First-principles data

When RbNaHg2Br6 [R-3] is calculated with r2SCAN+D3(BJ), the volume is 36.0 Å³ per atom.
When YScNi4Ga2 [P-6m2, no. 187] is calculated with SOGGA, the volume is 14.8 Å³ per atom.
We ran PBEsol on Hg3STe2 [Cc] and found that its volume is 31.1 Å³ per atom.
We ran PET-OMat-S (machine-learned potential) on Ni9In2Sb [P-3m1, no. 164] and found that its volume is 12.9 Å³ per atom.
We ran r2SCAN+D3(BJ) on C6H5BrN2 [P-1] and found that its volume is 12.1 Å³ per atom.
We ran BEEF-vdW on FeIr7 [Fm-3m, no. 225] (under 5 GPa pressure) (remark: not the ground state) and found that its volume is 14.2 Å³ per atom.
We ran r2SCAN on ScZrFeGe2 [C2/m] and found that its volume is 17.3 Å³ per atom.
When La4NiPt3Si4 [C2, no. 5] (under 0.5 GPa pressure) is calculated with PBEsol, the volume is 21.0 Å³ per atom.
When Sr2PtAgN [P4/mmm, no. 123] is calculated with PET-OMAD-S (machine-learned potential), the volume is 21.9 Å³ per atom.
We ran r2SCAN on Ni8Rh2Sn [C2/m, no. 12] and found that its volume is 12.0 Å³ per atom.
When Ge2Sn2TeSSe2 [Cm, no. 8] (under 1 GPa pressure) is calculated with r2SCAN+rVV10, the volume is 25.2 Å³ per atom.
We ran r2SCAN on TlTi5Se8 [C2/m] and found that its volume is 21.8 Å³ per atom. Measurements on it find a volume of 21.22 Å³/atom (diffraction).
We ran r2SCAN on LaScP2 [R-3m, no. 166] and found that its volume is 23.1 Å³ per atom.
When Bi2O2Se [I4/mmm] (-0.8% uniaxial strain along [100]) is calculated with PBEsol, the volume is 18.2 Å³ per atom. In experiments on unstrained Bi2O2Se (I4/mmm), the volume is 18.49 Å³/atom (diffraction).
When MnAl [Pm-3m, no. 221] is calculated with r2SCAN-L, the volume is 12.6 Å³ per atom.
We ran PBEsol on PbRu2O6 [P-31m, no. 162] and found that its volume is 13.2 Å³ per atom.
We ran GFN1-xTB (tight binding) on Al4P3As [P-4m2] (+1.6% uniaxial strain along [100]) and found that its volume is 21.6 Å³ per atom.
We ran r2SCAN on NbNi5Mo6 [Immm, no. 71] and found that its volume is 13.8 Å³ per atom.
We ran PBEsol on Cd2Zn2TeS3 [Cm, no. 8] and found that its volume is 23.9 Å³ per atom.
When Sr2Ca4SeTe5 [C2/m, no. 12] is calculated with r2SCAN, the volume is 33.2 Å³ per atom.
We ran r2SCAN+rVV10 on Li2C2O2N8·4H2O [P-1, no. 2] and found that its volume is 8.8 Å³ per atom.
When Li2O [Fm-3m, no. 225] is calculated with PBEsol, the volume is 8.0 Å³ per atom. Experiment gives it a volume of 8.26 Å³/atom (diffraction).
When Sr5SnGe2 [I4/mcm, no. 140] is calculated with r2SCAN, the volume is 34.5 Å³ per atom.
We ran r2SCAN+rVV10 on Mg2HgSe3 [Cc, no. 9] and found that its volume is 26.9 Å³ per atom.
When Zr2PdAl3 [R-3m, no. 166] is calculated with HSE06, the volume is 17.3 Å³ per atom.
We ran r2SCAN+rVV10 on LaAsSe [I4/mmm, no. 139] and found that its volume is 25.1 Å³ per atom.
We ran PBEsol on Sr2NiPdSe4 [C2/m] and found that its volume is 24.4 Å³ per atom.
We ran HSE06 on ZrRu4Al3 [P4/mmm, no. 123] and found that its volume is 14.2 Å³ per atom.
We ran r2SCAN on ZrVSi2O7 [C2, no. 5] (non-spin-polarized) and found that its volume is 11.4 Å³ per atom.
We ran r2SCAN on Nb9Fe2Ru [C2/m, no. 12] and found that its volume is 16.2 Å³ per atom.
When Na2ZnSi [Cmcm, no. 63] is calculated with r2SCAN, the volume is 22.6 Å³ per atom.
We ran r2SCAN on Ca2AuSn2 [C2/m] and found that its volume is 26.5 Å³ per atom.